Calculated properties

Bi6O13 (Imm2)
functional: r2SCAN+D4
formation enthalpy: -0.95 eV/atom

As2 Mn1 O4 (P4_2/mbc)
functional: r2SCAN+U
density ρ: 4.20 g/cm³

Ge1 Hg2 (Fm-3m)
functional: PET-OMAD-S (machine-learned potential)
elastic stiffness coefficient c11: 53.96 GPa
elastic stiffness coefficient c12: 59.84 GPa
elastic stiffness coefficient c44: -11.64 GPa

Cl6 Co1 Li1 Mo1 (P321)
functional: r2SCAN+U+rVV10
formation enthalpy: -1.35 eV/atom

Mo1 Ti1 (Pm-3m)
functional: PBE
atomic volume: 15.9 Å³ per atom

Ca5 Ga6 Te2 (R-3m)
functional: r²SCAN
atomic volume: 25.6 Å³ per atom

Li1 Na7 S4 (P-43m)
functional: PBEsol
formation enthalpy: -1.08 eV/atom

KLiTe (P4/nmm), at 4 GPa
functional: PET-OMat-S (machine-learned potential)
atomic volume: 26.2 Å³ per atom
experimental value: KLiTe (P4/nmm) at ambient pressure: volume 30.12 Å³/atom (diffraction)

GeSi3 (P3m1), +1.6% biaxial strain in the (0001) plane
functional: PBEsol
computed bandgap energy: 0.26 eV

NaScF4 (sodium tetrafluoroscandate) (P1)
functional: r²SCAN
atomic volume: 10.6 Å³ per atom
experimental value: NaScF4 (P31): volume 12.50 Å³/atom (293 K, diffraction)

B1 Fe3 O6 (P6_3/m)
functional: HSE06
computed minimum direct band gap: 3.90 eV
density ρ: 4.38 g/cm³

P6 Y1 (Pm-3m)
functional: LDA
minimum optical phonon frequency ω_min at the Γ point (imaginary modes negative): -179.9 cm^-1